Calculated properties

When Sn16Ga2Ag9 (Cm) (dopants on nearby sites) is calculated with HSE, the electronic DOS in a window of about ±0.4 eV centered on the Fermi energy is 0.345 states/eV per atom.
When ScUS3 (Cmcm) (at 600 K) is calculated with r²SCAN, the 50% thermal conductivity accumulation frequency is 56 1/cm and the 90% thermal conductivity accumulation frequency is 204 1/cm.
We ran band alignment in G0W0 (on r²SCAN's bands) on the (0001) surface of BaGa2O4 (P6322) (remark: from the mean of two faces 1.1 eV apart; about 0.3 eV more on a face of like energy; the crystal distorts in a learned potential) and found that its ionisation energy of the most stable surface (G₀W₀) is 7.66 eV and its surface G0W0 electron affinity is 2.00 eV.
We ran MACE-MPA-0 (machine-learned potential) on VZrHf4N4 (Cm) and found that its Hill shear modulus is 91.23 GPa, its polycrystalline Young's modulus (Hill) is 236.4 GPa, its νH is 0.296, its polycrystalline longitudinal sound velocity is 5.292 km/s, its transverse wave speed cT in a polycrystalline solid is 2.850 km/s and its θD from the mean sound velocity is 398.0 K.
When 15R-SiC (R3m) (under biaxial strain of -0.8% in the (11-20) plane) is calculated with r²SCAN+D3(BJ), the atomic volume is 10.1 Å3/atom. When unstrained SiC (P3m1) is measured, the volume is 10.34 Å³/atom (diffraction).
We ran r²SCAN+U on Ta6Mn2Zn3O20 (P1) and found that its convex hull distance ΔE_hull is 52 meV atom⁻¹, its crystal density is 7.68 g/cc and its energy of formation including the spin-orbit interaction is -2.749 eV per atom.
When BaFeCoP2O8 (R3) is calculated with CHGNet 0.3.0 (machine-learned potential), the lowest zone-center optical phonon frequency (negative if imaginary) is 58.95 1/cm.
When a neutral Ag vacancy defect (site 4 of 5) in GaZn3Ag12 (P4/mmm) (relative to the pure elements, supercell of 32 atoms) is calculated with AM05 (remark: doubtful: it includes the strain energy of another functional's geometry), the formation energy E_f is 0.92 eV.
We ran r²SCAN+rVV10 shifted to the HSE06 gap on C16H28Cl2Pt (P-1) and found that its static refractive index n(0) is 1.77, its electronic dielectric constant is 3.15, its RI at 589 nm is 1.81, its birefringence Δn at long wavelengths is 0.110, its Δn(589 nm) is 0.129 and its V-number is 30.
We ran r²SCAN+SOC on Pt5TiMg4(110) surface (P4/mmm) (8.3 Å thick film) and found that its calculated energy band gap is 0.00 eV.
When Ca3Mg4Cu2 (C2/m) is calculated with r²SCAN, the L* value is 91, the a* is -1, the b* value is 5 and the CIELAB chroma is 5.
We ran rVV10 on an isolated sheet of InSn2SbSe5 (Cmc21) (layer count 1) and found that its cleavage energy is 0.88 J/m^2.
When Cr2Ba3SbO9 (Ama2) is calculated with r²SCAN+U, the average Bader volume of Ba is 21.4 Å3, the average Bader volume of Cr is 7.3 Å3, the average Bader volume of Sb is 8.6 Å3 and the average Bader volume of O is 12.5 Å3.
When S vacancy in Sb4Se3S3 (Pmc21) (site 2b at 0.5 0.45 0.27, in the growth that favours it most) is calculated with r²SCAN+rVV10 with HSE06 band edges (remark: further charges may be stable), the energy of formation for net charge +2 with the electron chemical potential at the VBM is -0.91 eV, the energy of formation for net charge +1 with the electron chemical potential at the VBM is 0.43 eV and the energy of formation for net charge 0 with the electron chemical potential at the VBM is 1.12 eV.
We ran r²SCAN+rVV10 on C17H16ClN2O2P (P-1) and found that its effective mass of electrons is 6.80 m_e.
When SnGa2CdAs4 (I-42m) is calculated with GW (G₀W₀@r²SCAN), the calculated energy band gap is 0.56 eV.
We ran r²SCAN on ordered Ba0.5Sr0.5Pt2 (F-43m) and found that its DOS at the Fermi level is 0.63 per eV per atom.
We ran r²SCAN on a substitutional Al impurity at the Sc site adjacent to a Sc vacancy defect in cubic Sc2O3 (remark: the host may rearrange around Al_Sc–v_Sc(+2); the host may rearrange around v_Sc(+2); a lower state of v_Sc(+2) may be missing) and found that its association energy ((Al(Sc)-Vac(Sc))^{2+} from Al(Sc)^{0} + Vac(Sc)^{2+}, positive if bound) is 0.54 eV.
When Pt3Cs2Se4 (Fmmm) (temperature: 300, mass of: Cs, mass: 204.0) is calculated with Boltzmann equation in r²SCAN, with Cs's mass set to 204, the coherence fraction κC/(κP + κC) at 300 K from r2SCAN BTE calculations with one element's mass modified is 3.81 %, the four-phonon contribution to the total scattering rate of heat-carrying phonons at 300 K with one element's mass modified (BTE, r2SCAN) is 15.3 %, the phonon MFP at 50% κL accumulation at 300 K from the r2SCAN BTE with the atomic mass of one element modified is 13.3 nm, the κph,a (300 K, r2SCAN BTE, modified mass for one atomic species) is 2.59 W/(m·K), the κL along b at 300 K (r2SCAN, phonon BTE, modified mass for one element) is 2.37 W/(m·K) and the κph ∥ c (300 K, phonon BTE, DFT-r2SCAN, modified mass for one element) is 0.27 W/(m·K).
When amorphous AlPSiOx (Al:P:Si = 58:24:18) is calculated with r²SCAN (remark: a learned potential made the glass), the static relative permittivity is 5.153.
When ordered W0.5Mo0.5Si0.5Ge1.5(010) surface (Cm) (4.9 Å thick film) is calculated with r²SCAN, the ⟨dNN⟩ is 2.509 Å, the separation of the film's two opposite outermost atomic planes is 3.655 Å and the shortest interatomic distance d_min is 2.349 Å.
We ran r²SCAN+rVV10 with HSE06 band edges on a substitutional O impurity at the Bi site in Bi2CaBa2 (Cmc21) (at (0, 0.18, 0.74), Wyckoff 4a) and found that its ZPL for capture of a valence-band hole (initial charge state 0) is 0.98 eV, its dFC (hole capture, initial charge state 0) is 0.39 eV, its mean phonon energy ħω for hole capture at q = 0 is 22 meV, its lower limit on the Huang–Rhys factor for hole capture by a center of charge 0 is 17.3, its classical energy barrier for hole capture by multiphonon emission at charge 0 is 0.22 eV and its Eem (radiative h⁺ capture, initial charge 0) is 0.59 eV.
When IrNbTa2 (Fm-3m) is calculated with r²SCAN, the E_f is -0.45 eV per atom.
We ran r²SCAN on scheelite-type YAsO4 (I41/a) (remark: without LO-TO splitting) and found that its highest-frequency Γ mode without LO–TO splitting is 828 1/cm. In experiments on YAsO4 (I41/amd), the highest zone-centre phonon is 896 cm⁻¹ (Raman).
When PdPt2Ir3 (P-1) is calculated with r²SCAN+rVV10, the calculated energy band gap is 0.00 eV.
We ran r²SCAN+rVV10 on CoYCsS3 (Cmcm) and found that its electron DOS effective mass is 4.5 m_e, its NC (300 K) is 2.4e+20 per cm³, its energy of the next same-spin conduction band above the lowest conduction band is 0.17 eV, its hole eff. mass is 1.5 m_e, its density of states effective mass of holes is 2.9 m_e and its effective DOS Nv (T = 300 K) is 1.2e+20 per cm³.
We ran r²SCAN+rVV10 with HSE06 band edges on the P42/mnm MgF2(100)/R3c BiAlO3(11-20) heterointerface and found that its band offset VBM(film) − VBM(substrate) is -3.32 eV and its band offset CBM(film) − CBM(substrate) is 2.63 eV.
We ran r²SCAN on Li2NdTmSe4 (P2/m) (remark: 4f levels left out) and found that its calculated energy band gap is 1.85 eV.
When InAgSiSe4 (I-4) is calculated with r²SCAN, the directionally averaged hole effective mass (harmonic mean) is 1.049 m_e.
When Th2C3 (I-43d) is calculated with r²SCAN, the principal EFG component Vzz at the Th site is -26.3 ×10²¹ V/m², the asymmetry parameter of the electric field gradient at Th is 0.00, the absolute value of the nuclear quadrupole coupling constant of thorium is 1981 MHz, the highest NQR transition frequency for Th is 594 MHz, the principal EFG component Vzz at the C site is 2.06 ×10²¹ V/m² and the asymmetry parameter of the electric field gradient at C is 0.91.
When Cu2Bi5Cs3S10 (Pnnm) is calculated with r²SCAN+rVV10, the convex hull distance ΔE_hull is 2 meV atom⁻¹, the E_coh per atom is 3.43 eV per atom, the crystal density is 5.74 g/cc and the energy of formation including the spin-orbit interaction is -0.644 eV per atom.
We ran HSE on Mo2LaKO8 (C2/c) and found that its calculated lowest direct bandgap is 4.98 eV, its crystal density is 4.55 g/cc and its E_compound − E_competing phases is 19 meV atom⁻¹.